{"compound": "tetragonal Rh5As2", "space_group": "No. 123", "method": "r2SCAN+rVV10", "volume [Å³/atom]": 15}
{"compound": "triclinic C12H8O10P2W2", "space_group": "No. 2", "method": "r2SCAN+rVV10", "volume [Å³/atom]": 14, "lab value": "volume 13.95 Å³/atom (103 K, diffraction)"}
{"compound": "rhombohedral CaCoF6", "space_group": "No. 148", "method": "r2SCAN+U", "volume [Å³/atom]": 13}
{"compound": "monoclinic Ba4AmIr3O12", "space_group": "No. 12", "method": "DFT (r2SCAN)", "volume [Å³/atom]": 15}
{"compound": "YRuIn3", "space_group": "Pm-3m", "method": "DFT (r2SCAN)", "volume [Å³/atom]": 21}
{"compound": "cubic Ba2ZrTiO6", "space_group": "No. 225", "method": "r2SCAN+rVV10", "volume [Å³/atom]": 14}
{"compound": "orthorhombic RbKNaF3", "space_group": "No. 44", "method": "DFT (LDA)", "volume [Å³/atom]": 17}
{"compound": "trigonal LaMnSnO5", "space_group": "No. 157", "method": "r2SCAN+U", "volume [Å³/atom]": 13}
{"compound": "rhombohedral UCmO4", "space_group": "No. 166", "method": "r2SCAN+U", "volume [Å³/atom]": 13}
{"compound": "trigonal SrMnIrO6", "space_group": "No. 149", "method": "r2SCAN+U", "volume [Å³/atom]": 13}
{"compound": "orthorhombic Cu3InO6", "space_group": "No. 65", "method": "DFT (r2SCAN)", "remark": "doubtful", "volume [Å³/atom]": 10}
{"compound": "tetragonal Y2Sn", "space_group": "No. 129", "method": "DFT-PBEsol", "volume [Å³/atom]": 28}
{"compound": "monoclinic Tl3GdBr6", "space_group": "No. 14", "method": "r2SCAN+rVV10", "volume [Å³/atom]": 35}
{"compound": "tetragonal Sc2Zr2BiSb", "space_group": "No. 107", "method": "DFT (r2SCAN)", "volume [Å³/atom]": 24}
{"compound": "Gd2TiSnO7", "space_group": "No. 227", "system": "disordered solid solution", "method": "DFT (r2SCAN)", "volume [Å³/atom]": 13}
{"compound": "D019 Ni3In", "method": "DFT (r2SCAN)", "volume [Å³/atom]": 13}